Calculated properties

- sodium copper selenide NaCuSe (space group P63/mmc, No. 194): r2SCAN G 24 GPa, Young's modulus 61 GPa
- Ca-Pt-In compound Ca2Pt2In (space group C2/c, No. 15): r2SCAN ρ 8.58 g/cm3, formation energy ΔE_cp relative to the most competing phases -34 meV/atom, cohesion energy 4.57 eV per atom, electronic density of states at the Fermi level N(E_F) 0.32 per eV per atom
- Hf-Co compound Hf2Co (space group I4/mcm, No. 140): PBE computed energy gap 0.00 eV [experiment: Hf2Co (E9_3, Fd-3m): band gap 0 eV (a metal, no gap)]
- cesium cadmium fluoride (CsCdF3) (space group P63/mmc, No. 194): r2SCAN ρ 4.64 g/cm3, formation energy ΔE_cp relative to the most competing phases 173 meV/atom, cohesion energy 3.43 eV per atom [experiment: CsCdF3 (perovskite (cubic), Pm-3m): density 5.639 g/cm³ (298 K, X-ray)]
- Ba2Cl2Cu3O4 (space group I4/mmm, No. 139): HSE06 heat of formation -1.69 eV per atom
- K2Hg3Se4 (space group Ibam): r²SCAN+rVV10 effective hole mass m_h* along the direction of largest mass 3.08 m_0, energy separation to the next band at the valence band maximum 0.27 eV, smallest splitting between the lowest and next conduction bands near the conduction band minimum 0.74 eV, minimum splitting between the top two valence bands near the VBM 0.01 eV, energy separation between the CBM and the opposite-spin conduction band edge 0.00 eV, magnitude of the exchange splitting of the valence band edge 0.00 eV
- rubidium copper iron oxide Rb4Cu2Fe4O9 (space group C2, No. 5): r2SCAN ρ 4.11 g/cm3, formation energy ΔE_cp relative to the most competing phases 46 meV/atom, cohesion energy 4.43 eV per atom
- C2N3Nb5 (space group P-6m2, No. 187), Si dopant on a C site (Si_C), 1 in 8: PBEsol lattice parameter a 2.991 Å, length of lattice vector c 14.41 Å, mean dopant–neighbour distance over the 6 closest atoms 2.383 Å, ΔV/V (per-atom volumes) 2.484 %
- wurtzite AlSb (space group P63mc), +2.4% biaxial strain in the (11-20) plane: HSE06@PBE computed energy gap 1.40 eV [experiment: unstrained AlSb (zincblende, F-43m): band gap 1.63 eV]
- RbNb(BO3)2 (space group R-3m): r2SCAN computed direct band gap 2.69 eV
- lithium lanthanum germanide LiLaGe2 (space group Pnma, No. 62): r2SCAN net spin moment 0.00 μB per atom
- hcp lutetium: PBE V/N 29.2 Å³ per atom [experiment: volume 29.50 Å³/atom (diffraction)]
- Ti2VCN2 (space group P3m1): PET-OMat-S (machine-learned potential) elastic constant C44 166.6 GPa, Voigt-Reuss-Hill Poisson ratio ν_VRH 0.254, polycrystalline longitudinal sound velocity 9.326 km/s, isotropic aggregate V_S 5.353 km/s, Debye temperature from elastic wave velocities 836.2 K
- lithium lutetium magnesium nitride LiLuMgN2 (space group P3m1, No. 156): r2SCAN heat of formation -1.25 eV per atom
- cubic cesium tin bromide: HSE06 computed direct band gap 0.87 eV
- antifluorite rubidium sulfide (space group Fm-3m, No. 225), +0.75% uniaxial strain along [001]: HSE06@PBE computed energy gap 2.90 eV
- palladium diselenide (PdSe2) (space group C2/c, No. 15): optB86b-vdW heat of formation -0.29 eV per atom
- 4H-cadmium iodide: HSE06@PBE computed energy gap 2.99 eV [experiment: band gap 3.2 eV (an indirect gap, at an unstated temperature, by optical absorption, on a single crystal)]
- Al4PAsSb2 (space group Cm): HSE06@PBE computed E_g (direct) 1.063 eV
- nickel oxide Ni3O (space group P6322, No. 182): PBE net spin moment 0.62 μB per atom
- lithium nickel iron oxide Li4NiFe3O8 (space group C2/m, No. 12): r2SCAN computed direct band gap 0.59 eV
- Na2Ge3P3 (space group C2/m): r²SCAN+rVV10 heat of formation -0.32 eV per atom
- barium hafnium sulfide Ba2HfS4 (space group I4/mmm, No. 139): HSE06 computed direct band gap 1.78 eV
- RbAg2PS4 (space group I-42m): DD-r²SCANH with spin-orbit coupling computed energy gap 2.79 eV